Formula & Space group & System & Method & Remark & Result & lab value \\
\hline
Sr2OF2 & No. 156 & - & DFT-r2SCAN & - & mass per unit volume 4.63 g/cc; formation energy ΔEcp relative to the most competing phases 102 meV atom⁻¹; cohesive energy Ec 5.27 eV per atom & - \\
Ta3Re3Si2B & No. 189 & - & DFT-r2SCAN & - & mass per unit volume 15.50 g/cc; formation energy ΔEcp relative to the most competing phases -29 meV atom⁻¹; cohesive energy Ec 7.50 eV per atom; N(EF) 0.39 per eV per atom & - \\
K2LiScP2 & No. 72 & - & HSEsol & - & E_form -0.9 eV per atom & - \\
WReRuGa & No. 216 & - & DFT-PBE & - & bulk modulus B 272 GPa & - \\
CaAuAs & No. 216 & - & DFT (LDA) & - & E_form -0.8 eV per atom & - \\
Ti2NbCl6 & No. 162 & - & r2SCAN+U+rVV10 & - & mass per unit volume 3.28 g/cc & - \\
Tl2SnSb2S6 & P-3 & - & r2SCAN+rVV10 & without LO-TO splitting & highest Γ-point phonon frequency 358 cm^-1 & - \\
KLu2F7 & No. 65 & - & DFT-r2SCAN & - & highest Γ-point phonon frequency without LO–TO splitting 536 cm^-1; position of the strongest Raman peak 112 cm^-1; Raman efficiency of the most intense line above 50 cm⁻¹ 8.9 10⁻⁹ per cm and steradian; total Raman scattering efficiency above 50 cm⁻¹ (excluding LO modes) 27.4 10⁻⁹ per cm and steradian; integrated intensity of the strongest Raman peak relative to the total above 50 cm⁻¹ (LO modes excluded) 32 % & - \\
ordered Hg0.5Zn0.5S & No. 122 & - & r2SCAN+rVV10 & - & E_form -0.6 eV per atom & - \\
hexagonal boron nitride & - & -1.5% (0001) biaxial strain & rev-vdW-DF2 & - & elastic strain energy 14.07 meV atom⁻¹; mean in-plane normal stress in the tension-positive convention -17.29 GPa & - \\
AgNbCl6 & No. 149 & - & r2SCAN+rVV10 & - & magnetization M 0.0 Bohr magnetons per atom & - \\
stannic oxide (SnO2) & No. 154 & (0001) face, thickness t = 8.5 Å & DFT (LDA) & - & calculated lowest direct bandgap 1.929 eV & bulk SnO2 (P42/mnm): band gap 3.5 eV (approximate) \\
HfTaC & P3m1 & - & DFT (LDA) & - & volume 14 Å³ per atom & - \\
Rb2HgNiCl6 & No. 12 & - & r2SCAN+rVV10 & - & mass per unit volume 4.24 g/cc; formation energy ΔEcp relative to the most competing phases 39 meV atom⁻¹; cohesive energy Ec 3.04 eV per atom & - \\
Gd2Re2B2C & No. 12 & - & DFT (LDA) & - & 1/α at 30.4 nm (TDDFT) 22.0 nm; 1/α at 58.4 nm (TDDFT) 9.8 nm; TDDFT reflectance at 30.4 nm 0.87 %; TDDFT reflectance at 58.4 nm 7.2 % & - \\
Ta3Ru2Pt & No. 51 & - & r2SCAN, for the best-conducting or the mean polarisation & - & energy of the first plasmon for the polarisation of highest conductivity or averaged over polarisations 14.89 eV & - \\
BaNiSb & No. 187 & - & DFT-r2SCAN & - & mass per unit volume 6.27 g/cc; formation energy ΔEcp relative to the most competing phases 117 meV atom⁻¹; cohesive energy Ec 3.78 eV per atom; N(EF) 0.86 per eV per atom & - \\
lithium niobite (LiNbO2) & No. 194 & spin-unpolarized & DFT-r2SCAN & - & mass per unit volume 5.75 g/cc; cohesive energy Ec 6.03 eV per atom & - \\
tungsten oxytrichloride (WOCl3) & No. 113 & - & r2SCAN+U+rVV10 & - & mass per unit volume 4.58 g/cc; formation energy ΔEcp relative to the most competing phases -25 meV atom⁻¹ & - \\
ordered GaP0.2As0.8 & No. 8 & - & DFT-PBEsol & - & calculated max. energy gap near EF 0.668 eV; calculated ε(lowest unoccupied) − ε(highest occupied) 0.668 eV & GaP0.2As0.8 (alloy, F-43m): band gap 1.62 eV (300 K) \\
rock salt NaCl & No. 225 & - & AM05 & - & me* 0.40 m₀ & - \\
SrCu & No. 191 & - & DFT-r2SCAN & - & magnetization M 0.0 Bohr magnetons per atom & - \\
Ca2Ir7Pt2B6 & No. 21 & - & DFT-r2SCAN & - & magnetization M 0.0 Bohr magnetons per atom & - \\
Pt2B & No. 194 & - & DFT-r2SCAN & - & mass per unit volume 17.36 g/cc; formation energy ΔEcp relative to the most competing phases 91 meV atom⁻¹; cohesive energy Ec 6.04 eV per atom; N(EF) 0.60 per eV per atom & - \\
KGe3TaO9 & No. 188 & gap: HSE06, wavelength: 589, thickness: 500 & r2SCAN+rVV10 with independent particles and HSE06's gap, at 589 nm & - & index of refraction at λ = 589 nm (if hν is below the direct bandgap) 1.74; birefringence Δn at 589 nm for a photon energy below the direct gap 0.034 & - \\
Ca5Ti2As6 & No. 55 & - & DFT-r2SCAN & - & mass per unit volume 3.82 g/cc; formation energy ΔEcp relative to the most competing phases 26 meV atom⁻¹; cohesive energy Ec 4.10 eV per atom & - \\
AgCl & P63mc & - & DFT-PBEsol & - & bulk modulus B 39 GPa & AgCl (Fm-3m): bulk modulus 44 GPa \\
ScCl2F & Immm & - & DFT-r2SCAN & - & E_form -3.0 eV per atom & - \\
AgNbO3 & R-3c & - & DFT-r2SCAN & - & magnetization M 0.0 Bohr magnetons per atom & - \\
Rb2ZrSe3 & No. 63 & - & DFT-PBE & - & mass per unit volume 3.85 g/cc; formation energy ΔEcp relative to the most competing phases -160 meV atom⁻¹; cohesive energy Ec 3.97 eV per atom & - \\
2H-SiC & P63mc & at 2 GPa & DFT-PBEsol & - & a 3.067 Å; cell length c 5.032 Å; mass per unit volume 3.250 g/cc; nearest-neighbor distance averaged over all atoms 1.878 Å; shortest bond length from C to its first coordination sphere 1.878 Å; longest C–neighbour distance in the first coordination sphere 1.891 Å & SiC (2H wurtzite, P63mc) at ambient pressure: density 3.2 g/cm³ (single crystal, X-ray density, X-ray diffraction); SiC (α, hexagonal, P63mc) at ambient pressure: a = 3.082, c = 5.039 Å \\
YPt2 & Fd-3m & - & DFT-PBEsol & - & phonon contribution to the resistivity at T = 300 K along the best-conducting axis 53.72 μΩ cm; ratio of the largest to the smallest principal resistivity 1.00; phonon-limited electrical resistivity at 77 K from the Ziman formula 12.26 μΩ cm; phonon-limited (1/ρ)(dρ/dT) at T = 300 K 0.34 % per K; Drude relaxation time at 300 K 6.6 fs; PBEsol plasma energy 3.72 eV & - \\